WMoRhRu intermetallic [Pmmm, orthorhombic]; MACE-MPA-0 (machine-learned potential); lowest optical phonon at the zone centre (negative if imaginary) 101.9 cm⁻¹
SrCo2Zn3 intermetallic [P6/mmm, hexagonal]; r2SCAN; interband ε2 (0.5 eV) 32; interband ε2 (0.75 eV) 43; interband ε2 (1 eV) 38; interband ε2 (1.25 eV) 43; interband ε2 (1.5 eV) 31; interband ε2 (2 eV) 20
NiAs-type TiAs [P63/mmc], (0001) surface, ending in half a plane of As over Ti; r2SCAN; outer atoms move out from slab middle (As) -0.04 Å
vanadium chloride (VCl5) [P-1, triclinic]; r²SCAN+rVV10; calculated least direct gap 1.22 eV
Sc6CrGa2 intermetallic [P-62m, hexagonal]; r2SCAN; interband ε2 (0.5 eV) 23; interband ε2 (0.75 eV) 26; interband ε2 (1 eV) 32; interband ε2 (1.25 eV) 28; interband ε2 (1.5 eV) 19; interband ε2 (2 eV) 13
HfZrS2Te2, Te-site Bi (next to 2 Hf and 1 Zr) in a sheet, doped with 25% bismuth; mBEEF; calculated gap between filled and empty levels 0.000 eV
Si(100)–CaAu5 interface; r²SCAN with HSE06 band edges (remark: this method failed its lab check); electron barrier 0.37 eV; hole barrier 0.75 eV
yttrium silver silicide (YAg2Si2) [I4/mmm, tetragonal], hafnium dissolved at low concentration; r2SCAN (remark: it replaces Y; with a chemical potential of -2.1 eV for the replaced atom); heat of solution from its element 0.01 eV
gold aluminum telluride (AuAlTe2) [Pccm, orthorhombic]; r²SCAN+SOC; undoped carriers of each sign (600 K) 7.2e+14 per cm³; undoped carriers of each sign (900 K) 4.8e+16 per cm³
TiPdPtGa [I-4m2]; r2SCAN; log moment slope with log volume 0.13
non-crystalline GeSbSe (atomic ratio Ge:Sb:Se = 21:25:54); r²SCAN+rVV10 (remark: a learned potential made the glass; this method failed its lab check; its conductivities tend to be low); Allen-Feldman thermal conductivity at 300 K 0.160 W/(m K); thermal diffusivity at 300 K 0.119 mm²/s
calcium europium antimonide (CaEuSb) [I4/mmm, tetragonal]; r²SCAN+rVV10; volume 32 Å³ per atom
TiV2Al intermetallic [P4/mmm, tetragonal]; r2SCAN; nearest neighbours (Ti–Al) 2.66 Å; nearest neighbours (V–V) 2.66 Å
NiAs-type MnSe; r2SCAN; bulk modulus 70 GPa
cesium thallium oxide (CsTlO2) [R-3m, rhombohedral], calculated at 300 K; r2SCAN; lattice thermal conductivity (a) 3.6 W/(m K); lattice thermal conductivity (b) 3.6 W/(m K); lattice thermal conductivity (c) 2.5 W/(m K)
CaCo2GeO6 [R-3, rhombohedral], (2-1-16) surface, spin-restricted; r²SCAN+rVV10; surface ionization energy 4.8 eV
LiICl2 [P63/mmc, hexagonal]; optB88-vdW (remark: doubtful: the cell is unstable against strain in DFT); elastic constant C11 29.51 GPa; elastic constant C12 10.62 GPa; elastic constant C13 12.63 GPa; elastic constant C33 97.58 GPa; elastic constant C44 -6.28 GPa
barium cobalt oxide (Ba2Co9O14) [R-3, rhombohedral]; r²SCAN+U; shear modulus 55.4 GPa; Young's modulus 149 GPa; Poisson ratio 0.34; density 6.28 g/cm³; hydrostatic bulk modulus 157 GPa; universal anisotropy index 3.0
ε-Co [P4132, cubic]; HISS; magnetic moment 1.8 μB per atom; vs expt.: Co (P63/mmc): saturation moment per atom 1.7 μB (0 K)
nowackiite (Cu6Zn3As4S12), (01-12) surface, AsS termination above AsS and Cu and, on the other side, CuS termination above CuS and Zn; r2SCAN; mean surface energy 0.47 J/m²; mean tensile surface stress averaged over directions 0.5 N/m
Y3Pd4In2 intermetallic [C2/m, monoclinic]; r2SCAN; elastic constant (C46) 7.4 GPa
LaNi2AsN [Cmcm, orthorhombic]; r2SCAN; lattice constant a 3.705 Å; lattice constant b 11.37 Å; lattice constant c 6.914 Å; density 7.870 g/cm³; mean distance to the nearest neighbour 2.163 Å; mean distance from As to its 6 nearest neighbours 2.399 Å; vs expt.: a = 3.716, b = 11.415, c = 6.979 Å (300 K, powder X-ray diffraction, on the paper's own axes)
Pd8SiSb2 [C2/m, monoclinic]; r2SCAN; plasma frequency 4.21 eV; rms Fermi velocity 6.26 ×10⁵ m/s; resistivity times mean free path 18.9 ×10⁻¹⁶ Ω m²; lowest plasma frequency 3.01 eV; highest plasma frequency 5.19 eV; resistivity times mean free path along best axis 13.5 ×10⁻¹⁶ Ω m²
Hf2VPt9 intermetallic [P4/mmm, tetragonal]; r2SCAN; magnetisation 0.10 T; spin polarisation at Fermi level 36 %
KPO3 [P21/c], Cl on O's site, site 4e at 0.27 0.55 0.03, in the growth that favours it most; r²SCAN with HSE06 band edges; formation energy with Fermi level in mid gap 1.48 eV
fcc Pd, +0.75% (111) biaxial strain; optB86b-vdW; resistivity times mean free path, ρλ (in the basal plane) 4.378 10⁻¹⁶ Ω m²; resistivity times mean free path, ρλ (along c) 3.865 10⁻¹⁶ Ω m²; energy relative to the unstrained cell 1.429 meV/atom; mean in-plane stress, positive in tension 2.014 GPa
Cs4ZnAs2 [R-3m], (11-20) surface, 12.3 Å film; HSE06; calculated band gap 0.9 eV
ZrTa2N [P4/nmm]; r2SCAN; highest phonon energy 69 meV
V4Rh intermetallic [C2/m, monoclinic], (001) surface, 15.7 Å thick; PBEsol; surface energy 3.1 J/m²
Zr2NbAg intermetallic, (110) surface slab, slab thickness of about 7 Å; PBEsol; density of states within about 0.2 eV of the Fermi level 1.415 states/eV per atom
ZrRu2 intermetallic [P63/mmc, hexagonal]; r2SCAN; permittivity at 633 nm (ε1) -9.9; permittivity at 633 nm (ε2) 42
tetragonal BaTiO3(110) (distorted by relaxation) deposited on 1L WS2; r²SCAN+rVV10 (remark: an idealized interface; this method failed its lab check); inverse interface capacitance with frozen ions 11.9 m²/F; added equivalent oxide thickness with frozen ions 4.1 Å